Calculations on tetragonal Mn3NiIr12 in P4/mmm, no. 123 with DFT (r2SCAN) yield a states at the Fermi level of 0.90 per eV per atom.
With r2SCAN+rVV10 with HSE06 band edges, we obtain for the PdS (110)/YF3 (010) heterojunction a valence offset (film less substrate) of 3.55 eV and a conduction offset (film less substrate) of -5.88 eV.
With a dielectric-dependent hybrid + SOC, we obtain for the BiLuO3–LaYO3 heterointerface on a (001) LaYO3 substrate (remark: this method failed a lab check: barrier for electrons) an electron barrier from the first layer into the second of 2.47 eV.
With rev-vdW-DF2, we obtain for NaAs4N3O6 in P6/mmm a formation energy of -0.95 eV per atom.
Calculations on electrons in Rb2TeI6 in Fm-3m with r2SCAN + SOC yield a Seebeck coefficient at 300 K (doping 1e+18 per cm³) of -447 μV/K, a Seebeck coefficient at 300 K (doping 1e+19 per cm³) of -254 μV/K, a Seebeck coefficient at 300 K (doping 1e+20 per cm³) of -94 μV/K and a Seebeck coefficient at 300 K (doping 1e+21 per cm³) of -21 μV/K.
Calculations on monoclinic Tl2MgUSe4 in P2/m, no. 10 with hybrid DFT (HSE06) yield a calculated band gap of 1.67 eV.
Calculations on hexagonal Sc2ZrZn6 in P6/mmm, no. 191 with DFT (r2SCAN) yield a unscreened plasma energy of free electrons of 4.48 eV, a least unscreened plasma energy over polarisations of 3.70 eV, a lowest plasmon of 14.56 eV, a plasmonic quality −ε1/ε2 at 633 nm of 0.34, a sunlight absorbed by an opaque piece of 43 % and a daylight through a 10 nm film of 38 %.
Calculations on triclinic CuFeBr2I2 in P1, no. 1 with SCAN+rVV10 yield a largest spin moment on one atom of 3.707 μB.
With r2SCAN + SOC, we obtain for HfFe4Au in F-43m an orbital moments (spins along a, Hf) of -0.047 μB, an orbital moments (spins along a, Fe) of 0.044 μB and an orbital moments (spins along a, Au) of 0.047 μB.
With TPSS, we obtain for rhombohedral GaAl3P3Bi in R3m, no. 160 a volume of 23.2 Å³ per atom.
Calculations on tetragonal LaCu2Ag2 in I4/mmm, no. 139 with DFT (r2SCAN) yield a width of hyperbolic range of 0.00 eV and a mean interband ε2 from 800 to 2500 nm of 51.
With DFT (r2SCAN), we obtain for hexagonal CaO (calcium oxide) in P63/mmc, no. 194 (T/K = 300) a median free path (heat carriers) of 76 nm, a median speed (heat carriers) of 4.3 km/s and a median lifetime (heat carriers) of 17 ps.
With DFT (r2SCAN), we obtain for trigonal Ca3Mg2Cu2As4 in P-3m1, no. 164 a mean phonon frequency (Ca) of 164 cm-1, a mean phonon frequency (Mg) of 258 cm-1, a mean phonon frequency (Cu) of 131 cm-1 and a mean phonon frequency (As) of 151 cm-1.
With DFT (r2SCAN), we obtain for rhombohedral CaIr3 in R3m, no. 160 a net magnetic moment of 0.00 μB per atom.
With DFT (LDA), we obtain for a lead-on-silicon substitution (PbSi) (site 1 of 7) in monoclinic ordered Sn0.25Ge0.3125Si0.4375 in Cm, no. 8 (1 out of 14) (remark: doubtful: it includes the strain energy of another functional's geometry) a substitution energy of 0.88 eV.
With r2SCAN+U, we obtain for hexagonal LuFeO3 in P63cm, no. 185 a field gradient Vzz (Fe) of -10.2 ×10²¹ V/m² and a field gradient's asymmetry (Fe) of 0.19.
Calculations on cubic NbS (niobium monosulfide) in Pm-3m, no. 221 with DFT (LDA) yield a density of states within about 0.2 eV of the Fermi level of 0.487 states/eV per atom.
With LDA+SOC, we obtain for cubic Rb2PdH6 in Fm-3m, no. 225 (+0.5% isotropic strain within the (001) plane) a volume of 15.8 Å³ per atom.
Calculations on antisite lithium on the lanthanum sublattice (LiLa) in tetragonal Li5La5Si4N12 in P-4b2, no. 117 (Wyckoff 2d, x = 0, y = 0.5, z = 0.5) with hybrid DFT (HSE06) yield a transition level above valence band (+2/+1) of 0.50 eV, a transition level below conduction band (+2/+1) of 3.04 eV, a transition level above valence band (+1/-1) of 0.72 eV, a transition level below conduction band (+1/-1) of 2.82 eV, a transition level above valence band (-1/-2) of 0.89 eV and a transition level below conduction band (-1/-2) of 2.65 eV.
With SevenNet-l3i5 (machine-learned potential), we obtain for rhombohedral ordered In0.6Al0.4Sb0.4As0.6 in R3m, no. 160 a lowest optical phonon at the zone centre (negative if imaginary) of 28.00 cm⁻¹.
Calculations on Al4CO4 in I-4 with SevenNet-l3i5+D3(BJ) (machine-learned potential) yield a volume of 11.8 Å³ per atom. Experimentally, Al4CO4 (Cmc21) has a volume of 12.46 Å³/atom (diffraction).
With DFT (r2SCAN), we obtain for Mg3Ti2O7 in Cmc21 a field gradient Vzz (Ti) of -2.62 ×10²¹ V/m², a field gradient's asymmetry (Ti) of 0.89, a quadrupole coupling size (Ti) of 15.6 MHz and a highest NQR line (Ti) of 3.06 MHz.
Calculations on orthorhombic Y3Pt4Si4 in Immm, no. 71 with DFT (r2SCAN) yield a mean Bader charge (Y) of 1.73 e, a mean Bader charge (Pt) of -1.30 e and a mean Bader charge (Si) of 0.01 e.
With r2SCAN+rVV10, we obtain for monoclinic Ba3Ce2UP6 in C2/m, no. 12 a calculated band gap of 0.00 eV.